Task: estimate the r2SCAN+U result for rhombohedral La2MgHfO6 [#148].
Answer: magnetic moment 0.00 μB per atom

Task: estimate the PBEsol+DMFT result for tetragonal nickel sulphide [#131].
Answer: largest lasting magnetic moment of any d shell in the paramagnetic regime 0.153 μB, largest unscreened (instantaneous) d-shell local moment 1.004 μB and quasiparticle mass renormalisation 1.513

Q: What does PBE0 give for a Li–Li defect pair (LiBe–LiBe) in α-beryllium monoxide?
A: The (-1/-2) defect level above the top of the valence band is 2.52 eV.

Task: estimate the r2SCAN result for rhombohedral Tb4YN3 [#160].
Answer: cell volume per atom 19.5 A^3/atom

Task: estimate the r2SCAN+rVV10 result for orthorhombic KInSe [#63].
Answer: average electron effective mass 0.13 mₑ

Task: estimate the r2SCAN+rVV10 result for the VTe2/1L SnO junction.
Answer: unrelaxed separation energy per unit area 0.226 J/m^2, vertical separation dz at the interface 3.79 Å, contact work function 4.82 eV and vacuum level shift on adding the 2D layer -0.136 eV

Q: What does r2SCAN give for orthorhombic Pr2Ni3Ge5 [#72]?
A: The stiffness coefficient c44 is 66.4 GPa, the stiffness coefficient c55 is 56.4 GPa and the stiffness coefficient c66 is 81.6 GPa.

Q: What does HSE06+SOC give for hole carriers in orthorhombic BaLaAgTeS2 [#63]?
A: The S (300 K, doping 1e+18 cm⁻³) is 531 μV/K, the S (300 K, doping 1e+19 cm⁻³) is 334 μV/K, the S (300 K, doping 1e+20 cm⁻³) is 143 μV/K and the S (300 K, doping 1e+21 cm⁻³) is 23 μV/K.

Q: What does OFR2 give for cubic Al3Au4Sn [#229] (remark: doubtful: it includes the strain energy of another functional's geometry)?
A: The formation energy per atom is -0.05 eV/atom.

Q: What does r2SCAN give for HfNbGe [Pnma]?
A: The Drude plasma frequency is 3.15 eV, the Fermi-surface rms average of vF is 3.80 ×10⁵ m/s, the ρλ is 20.2 ×10⁻¹⁶ Ω m², the minimum plasma frequency is 2.65 eV, the ωp,max is 3.90 eV and the ρλ product along the best axis is 13.5 ×10⁻¹⁶ Ω m².

Task: estimate the r2SCAN result for tetragonal Rb2KHfOF5 [#107].
Answer: mean Bader atomic volume of rubidium 28.0 Å³, mean Bader atomic volume of potassium 17.9 Å³, mean Bader atomic volume of hafnium 10.1 Å³, mean Bader atomic volume of oxygen 20.3 Å³ and mean Bader atomic volume of fluorine 17.1 Å³

In the lab, the interface of SnO2 with SrTiO3 shows a valence band offset of 0.85 eV (SrTiO3's edge is the higher).
Q: What does r2SCAN+rVV10 with HSE06 band edges give for SnO2(110) (P4_2/mnm)/SrTiO3(110) (Pm-3m)?
A: The VBM of SnO2 relative to SrTiO3 is -0.97 eV and the CBM of SnO2 relative to SrTiO3 is -1.45 eV.

Q: What does r2SCAN+rVV10 give for Cd2Ga3P3Se2 [Pca21]?
A: The formation energy per atom is -0.56 eV/atom.

Task: estimate the r2SCAN+rVV10 result for monoclinic Nb2PtSe2S4 [#12].
Answer: stiffness coefficient c46 -2.5 GPa

Q: What does r2SCAN+rVV10 give for tetragonal Al2WO6 [#136] (no spin)?
A: The formation energy per atom is -2.91 eV/atom.

Q: What does PBEsol give for orthorhombic BaMn2PbGe [#63] (remark: not the ground state)?
A: The density of states within about 0.4 eV of the Fermi energy is 0.803 states/eV per atom, the spin polarisation near the Fermi level is -14.77 %, the Hill shear modulus is 25.66 GPa, the VRH Young's modulus is 64.53 GPa, the ω_max(Γ) of the simulation cell is 251.4 cm-1 and the largest on-site spin moment is 3.321 μB.

Q: What does r2SCAN give for monoclinic Ga6Cr4Se15 [#8]?
A: The valence-band effective DOS at 300 K is 4e+19 per cm³, the splitting between the top valence band and the next same-spin band is 0.11 eV and the magnitude of the VBM offset between spin channels is 0.27 eV.

Q: What does r2SCAN give for rhombohedral Hf3TaFe8 [#160]?
A: The mean Bader charge on hafnium atoms is 1.35 e, the mean Bader charge on tantalum atoms is 0.66 e and the mean Bader charge on iron atoms is -0.59 e.

Q: What does r2SCAN give for orthorhombic ScGaGe [#65]?
A: The shortest Ga–Ga bond length is 2.81 Å, the shortest Ge–Ge bond length is 2.81 Å and the nearest-neighbour bond length d(Sc–Ge) is 2.83 Å.

Q: What does PBEsol give for YSc3In2N6 [Amm2] (-2.4% biaxial strain in the (001) plane)?
A: The E_strain is 16.49 meV/atom and the mean biaxial stress (tension positive) is -9.027 GPa.

When LaGaO3 (Pnma) is measured, the band gap is 4.4 eV.
Task: estimate the HSE06 result for rhombohedral LaGaO3 [R-3c].
Answer: calculated direct band gap 5.65 eV

Task: estimate the OFR2 result for cubic ytterbium(II) telluride [#225].
Answer: isotropic shear modulus 32.6 GPa, tensile modulus (isotropic) 77.2 GPa, ν (polycrystalline) 0.184, C11 118 GPa, C12 2.2 GPa and C13 2.2 GPa

Q: What does SCAN0 give for monoclinic Mn2CdHgS3Se [#6] (remark: not the ground state)?
A: The calculated band gap is 2.19 eV.

Q: What does HSE06 give for Ag incorporated on the Cd sublattice (AgCd) in rhombohedral CdPdF6 [#148]?
A: The (+1/0) defect level above the top of the valence band is 0.70 eV, the (+1/0) defect level below the bottom of the conduction band is 3.38 eV, the (0/-1) defect level above the top of the valence band is 2.85 eV and the (0/-1) defect level below the bottom of the conduction band is 1.24 eV.